DFT results

DFT (r2SCAN) run on Ag₄Sn₃Se₈ (space group R3̄m, no. 166), neutral selenium vacancy (V_Se) (4-fold site), 30-atom simulation cell, with respect to the elemental phases finished: formation energy = 2.42 eV
DFT (r2SCAN) run on ScSeS (space group P-1) finished: gap slope with pressure = -90.8 meV/GPa, computed gap slope with log volume = 5.05 eV, computed least direct gap slope with log volume = 4.48 eV, hydrostatic bulk modulus = 55.6 GPa
hybrid DFT (HSE06) run on MnTiF₆ (space group Fm3̄m, no. 225), uniaxially strained by -2% along [111] finished: volume = 15.7 Å³/atom
DFT (r2SCAN) run on Sc₅O₂ (space group C2/c, no. 15) (remark: the crystal is unstable) finished: energy given off on taking up solid Ni = 1.30 eV per Ni atom
r²SCAN+rVV10 run on Pb₀.₇₃₃Y₀.₂₆₇Te (space group Fm3̄m, no. 225), random mixed crystal (remark: The cell didn't keep the structure that is given, since its atoms moved up to 1.7 Å from their sites, so its values are those of a distorted form) finished: mixing energy = -10.3 meV/atom, interaction parameter = -0.106 eV per shared site, density = 7.50 g/cm³, volume above Vegard's law = 2.7 %
DFT (r2SCAN) run on Li₄RhZrO₆ (space group C2, no. 5) finished: energy above hull = 29 meV/atom, cohesive energy = 5.12 eV/atom, density = 4.63 g/cm³
r²SCAN+rVV10 run on KTlIn₂Br₄ (space group P2/m, no. 10) finished: energy above hull = 50 meV/atom, cohesive energy = 2.87 eV/atom, density = 4.64 g/cm³, formation energy with spin-orbit coupling = -1.028 eV/atom
r²SCAN+rVV10 run on Bi₂Te₂Se (space group P2₁/m, no. 11) finished: bulk modulus = 35 GPa [measured: Bi2Te2Se (alloy, R-3m): bulk modulus 38.3 GPa (synchrotron powder diffraction)]
r²SCAN+rVV10 run on cubic ruthenium aluminide (110) covered by L12 VIr₃ (110) finished: work of separation = 5.06 J/m², shortest distance across = 2.42 Å, contact potential = 0.0957 eV
hybrid DFT (HSE06) run on HfZrO₄ (space group Pc, no. 7), aluminum incorporated on the zirconium sublattice complexed with aluminum incorporated on the hafnium sublattice (Al_Zr–Al_Hf), ordered alloy structure finished: metastable transition level above valence band (-1/-2) = 1.09 eV, metastable transition level below conduction band (-1/-2) = 4.49 eV
DFT (PBEsol) run on Cu₄ZrS₄ (space group I4̄2m, no. 121) finished: onset of strong absorption (10 per μm) = 2.194 eV, reflectance at 589 nm = 37.15 %, refractive index at 589 nm = 4.097, extinction coefficient at 589 nm = 0.308, refractive index at 193 nm = 2.478, extinction coefficient at 193 nm = 1.713
PET-OMat-S (machine-learned potential) run on V₂Mn₃Al (space group P4/mmm, no. 123) (remark: without LO-TO splitting) finished: highest zone-center phonon = 330 cm-1
r²SCAN+rVV10 shifted to the HSE06 gap run on UGeSe4 (space group P2/m) finished: refractive index at 589 nm (nearly perpendicular to the ab plane) = 4.02, refractive index at 589 nm (at 5° from a) = 3.13, refractive index at 589 nm (along b) = 3.78
a learned potential, on a structure that it relaxed and DFT didn't run on ZrNiGa (space group P6̄2m, no. 189), partner: Cu(001), face: (0 0 1) finished: work of adhesion to Cu(001) by a learned potential, on a structure that it relaxed and DFT didn't = 3.28 J/m²
r²SCAN with HSE06 band edges run on tetragonal perovskite SrHfO₃, nickel incorporated on the hafnium sublattice (Ni_Hf) (remark: further charges may be stable; The perfect crystal gains by a distortion that a defect or a carrier set off in another calculation, so it is probably unstable at 0 K, and these numbers are for the undistorted form) finished: transition level below conduction band (+3/+2) = 5.13 eV, transition level above valence band (-1/-2) = 2.06 eV, transition level below conduction band (-1/-2) = 3.66 eV
r²SCAN+rVV10 run on NaIn2AcBr6 (space group R3) finished: energy above hull = 94 meV/atom, cohesive energy = 3.44 eV/atom, density = 4.36 g/cm³, formation energy with spin-orbit coupling = -1.513 eV/atom
DFT (r2SCAN) run on AlSnS₂ (space group R3̄m, no. 166) finished: band centre from the Fermi level (filled shells, S 3p) = -3.01 eV
DFT (r2SCAN) run on Sc₁₀Ga₃Ge₃ (space group P6̄2m, no. 189) finished: mean Bader charge (Sc) = 1.35 e, mean Bader charge (Ga) = -2.26 e, mean Bader charge (Ge) = -2.22 e
DFT (r2SCAN) run on Y₂Al₂SnSi (space group Amm2, no. 38) finished: electrons per atom (filled shells, Sn 5p) = 2.9, band centre from the Fermi level (filled shells, Sn 5p) = -2.87 eV, electrons per atom (filled shells, Si 3p) = 3.0, band centre from the Fermi level (filled shells, Si 3p) = -3.01 eV
DFT (r2SCAN) run on V₂MnFeIr₂Al₂ (space group P4̄m2, no. 115) finished: plasma frequency = 1.67 eV, rms Fermi velocity = 2.45 ×10⁵ m/s, resistivity times mean free path = 45.2 ×10⁻¹⁶ Ω m², lowest plasma frequency = 1.60 eV, highest plasma frequency = 1.70 eV, resistivity times mean free path along best axis = 43.9 ×10⁻¹⁶ Ω m²
DFT (r2SCAN) run on AgInSe2 (space group R-3m), -1.5% biaxial strain in the (11-20) plane finished: volume = 22.2 Å³/atom [measured: unstrained AgInSe2 (I-42d): volume 27.00 Å³/atom (diffraction)]
DFT (r2SCAN) run on Rh₂MnIn (space group P4/mmm, no. 123) finished: states at the Fermi level per eV per atom of its element (Rh 4d) = 0.44, states at the Fermi level per eV per atom of its element (Mn 3d) = 0.31, states at the Fermi level per eV per atom of its element (In 5s) = 0.032, states at the Fermi level per eV per atom of its element (In 5p) = 0.14
DFT (r2SCAN) run on YZnPO (space group P4/nmm, no. 129) finished: field gradient Vzz (Y) = 8.12 ×10²¹ V/m², field gradient's asymmetry (Y) = 0.00, field gradient Vzz (Zn) = -0.69 ×10²¹ V/m², field gradient's asymmetry (Zn) = 0.00, quadrupole coupling size (Zn) = 2.04 MHz, highest NQR line (Zn) = 0.613 MHz
DFT (r2SCAN) run on NaFeN (space group P21/c) finished: electron density of states mass = 1.5 m_e, effective density of conduction states at 300 K = 4.8e+19 per cm³, distance to the next conduction band of its spin = 0.49 eV, hole mass = 2.0 m_e, hole density of states mass = 3.5 m_e, effective density of valence states at 300 K = 1.7e+20 per cm³